Measured properties

- Mo6S8 (α, R-3, hexagonal axes, 42 atoms per cell): unit cell volume (measured) 797.5 Å³
- RbPO2F2 (Pnma, 24 atoms per cell, diffraction): unit cell volume (measured) 410.9 Å³